CsRbCdZn₂O₄ in Cm, #8 / r²SCAN+D4 / average high-frequency dielectric constant 3.826 / orientationally averaged refractive index in the long-wavelength limit 1.956
Au(111) on MgAl2O4(001) (spinel structure) / r²SCAN+rVV10 / equilibrium interface separation d_eq 2.64 Å
Cs3TaS4 in I-43m / DFT (LDA) / volume per atom 33.7 A^3/atom; vs expt.: Cs3TaS4 (Pnma): volume = 35.46 Å³/atom (153 K, diffraction)
cadmium hafnium chloride (CdHfCl₆) in P3̄1c, #163 / r²SCAN+rVV10 / ΔE(VB1–VB2) 0.00 eV
CaNiO(AsO₄) in P2₁2₁2₁, #19 / r²SCAN+U / magnitude of e²qQ/h at the Ni site 11.6 MHz / highest Ni NQR frequency 6.10 MHz / principal EFG component V_zz at the As site 5.27 ×10²¹ V/m² / EFG asymmetry parameter η at the As site 0.96 / magnitude of e²qQ/h at the As site 39.6 MHz / highest As NQR frequency 22.7 MHz
cesium molybdenum phosphide (Cs₆MoP₄) in P6₃mc, #186 / DFT-HSE06 / theoretical smallest direct band-gap energy E_g,dir 1.20 eV / theoretical band gap with SOC 1.01 eV
inverse spinel dizinc stannate in Imma, #74, hole transport / r²SCAN + SOC / maximum power factor divided by relaxation time at 300 K 24 ×10¹⁰ W/(m K² s) / maximum power factor divided by relaxation time at 600 K 33 ×10¹⁰ W/(m K² s) / maximum power factor divided by relaxation time at 900 K 38 ×10¹⁰ W/(m K² s)
intermetallic Ti₅Ru₆Zn in Immm, #71 / DFT-r2SCAN / CIELAB lightness L* 81 / a* (CIELAB colour) -1 / colour coordinate b* -2 / C* 2
cesium phosphide (Cs₂P₃) in Fddd, #70 / r²SCAN+rVV10 shifted to the HSE06 gap / index of refraction along a at a wavelength of 589 nm 4.45 / RI at 589 nm (along b) 2.87 / refractive index n_c at 589 nm 2.34
ScMgAg2 in P4/mmm / DFT-r2SCAN / mean Bader basin volume V_Bader of Sc 11.8 Å^3 / mean Bader basin volume V_Bader of Mg 6.7 Å^3 / mean Bader basin volume V_Bader of Ag 28.9 Å^3
silver magnesium fluoride (Ag₄MgF₇) in C2/m, #12 / DFT-r2SCAN / mean Bader basin volume V_Bader of Ag 16.8 Å^3 / mean Bader basin volume V_Bader of Mg 4.2 Å^3 / mean Bader basin volume V_Bader of F 12.4 Å^3
cobalt gold selenide (CoAuSe₂) in R3̄m, #166 / DFT-r2SCAN / bulk resistivity times mean free path along the axis where the product is largest 726 ×10⁻¹⁶ Ω m²
AgGaSiSe₄ in I4̄, #82, at 300 kelvin / r²SCAN+rVV10 / Λ_median of heat-carrying phonons 55 nm / median speed of heat-carrying phonons 1.8 km/s / median phonon lifetime (heat-carrying modes) 27 ps
intermetallic Tl₇Bi₅ in Cm, #8 / r²SCAN+rVV10, at 300 K with vibrations / mean atomic volume at T = 300 K (r²SCAN, lattice vibrations included) 31.78 A^3/atom
BaPdRuSiGe in C222, #21, superlattice, 2/2 stacking / DFT (LDA) / density of states within about 0.4 eV of the Fermi energy 0.375 states/eV per atom
Rb2ZnO2 in I4/mmm / DFT-PBEsol / lowest zone-center optical phonon frequency (negative if imaginary) 59.29 1/cm / average high-frequency dielectric constant 2.975 / orientationally averaged refractive index in the long-wavelength limit 1.725
zinc nickel oxide (ZnNi₄O₅) in C2/m, #12 / r²SCAN+U / mean phonon frequency ⟨ω⟩ for Zn atoms 182 1/cm / mean phonon frequency ⟨ω⟩ for Ni atoms 229 1/cm / mean phonon frequency ⟨ω⟩ for O atoms 407 1/cm
sodium thallium chromium bromide (NaTl₂CrBr₆) in P2₁/c, #14 / r²SCAN+U+rVV10 / magnetization 0.12 T
Li2CuCdF6 in C2/c / r²SCAN+U / copper site moment 0.81 μ_B
PbZrO₃/LaScO₃, pseudomorphic on PbZrO₃(001) / a dielectric-dependent hybrid + SOC / valence band offset E_v(PbZrO₃) − E_v(LaScO₃) 0.754 eV / theoretical bandgap of PbZrO₃ 3.49 eV / theoretical bandgap of LaScO₃ 6.04 eV
P42/mnm SnO2(110) on Cmc21 Ag2GeS3(110), fit 2 / r²SCAN+rVV10 / work of separation 1.06 J m⁻² / shortest nearest-neighbour distance across the interface 1.87 Å / interface dipole Δ 0.223 eV
CsSb(PO₄)₂ in R3̄, #148 / DFT-r2SCAN / density of states effective mass for electrons 1.1 m_0 / N_c at 300 K 2.9e+19 per cm³ / ΔE to next CB 3.04 eV / hole effective mass m_h* 3.8 m_0 / hole density-of-states effective mass 7.1 m_0 / effective density of states in the valence band at 300 K 4.8e+20 per cm³
iron uranium bromide (FeUBr₆) in C2/m, #12 / r²SCAN+U+rVV10 / hole effective mass at 15° from [101] 26 m_0 / hole effective mass at 15° from [101̄] 26 m_0
Fe₅O₃F₇ in C2, #5 / r²SCAN+U shifted to the HSE06 gap / long-wavelength limit of the optical refractive index n_∞ 1.92 / high-frequency dielectric constant ε_∞ 3.70 / refractive index n (λ = 589 nm) 2.00 / long-wavelength birefringence 0.272 / birefringence at 589 nm 0.252 / direct absorption edge (α = 1 μm⁻¹) 1.51 eV
intermetallic V₄Al₄₁ in F4̄3m, #216 / DFT-r2SCAN / ratio of absorption cross-section to particle volume for a small sphere suspended in water at wavelengths of 400 to 700 nm 6.7 μm²/μm³ / ratio of absorption cross-section to particle volume for a small sphere suspended in water at wavelengths of 700 to 1350 nm 2.1 μm²/μm³
zinc selenate (ZnSeO₄) in Cmcm, #63 / DFT-r2SCAN / elastic stiffness constant C11 194 GPa / elastic stiffness constant C12 59.4 GPa / elastic stiffness constant C13 44.2 GPa / elastic stiffness constant C22 108 GPa / elastic stiffness constant C23 39.7 GPa / elastic stiffness constant C33 87.7 GPa
cesium sodium thallium chloride (Cs₂NaTl₃Cl₆) in C2/m, #12 / r²SCAN+rVV10 / mean Bader basin volume V_Bader of Cs 37.8 Å^3 / mean Bader basin volume V_Bader of Na 10.0 Å^3 / mean Bader basin volume V_Bader of Tl 33.8 Å^3 / mean Bader basin volume V_Bader of Cl 34.9 Å^3
B20 RhSn / DFT-r2SCAN / Rh 4d projected DOS at the Fermi level (states/eV per Rh atom) 0.28 / Sn 5s projected DOS at the Fermi level (states/eV per Sn atom) 0.022 / Sn 5p projected DOS at the Fermi level (states/eV per Sn atom) 0.11
aluminum orthovanadate (AlVO₄) in Cmcm, #63 / DD-RSH-CAM / theoretical band gap E_g 6.32 eV
MgZn2-type TmOs₂ / DFT-r2SCAN / Tm 5d projected DOS at the Fermi level (states/eV per Tm atom) 0.41 / Os 5d projected DOS at the Fermi level (states/eV per Os atom) 1.17
cesium silver zirconium sulfide (CsAgZrS₃) in P2₁/m, #11 / r²SCAN+rVV10 / density of states effective mass for electrons 1.3 m_0 / N_c at 300 K 3.7e+19 per cm³ / ΔE to next CB 0.16 eV / hole effective mass m_h* 1.1 m_0 / hole density-of-states effective mass 2.0 m_0 / effective density of states in the valence band at 300 K 7e+19 per cm³
K2PtCl3F in Amm2 / r²SCAN+rVV10 shifted to the HSE06 gap / direct absorption edge (α = 1 μm⁻¹) 4.49 eV / theoretical absorption threshold measured from the band-gap energy 1.26 eV / direct absorption edge (α = 10 μm⁻¹) 5.63 eV / 589 nm absorption coefficient due to k-conserving transitions 0.00 per μm / η_max of an ideal 0.5 μm thick solar cell (direct transitions only) 0.2 %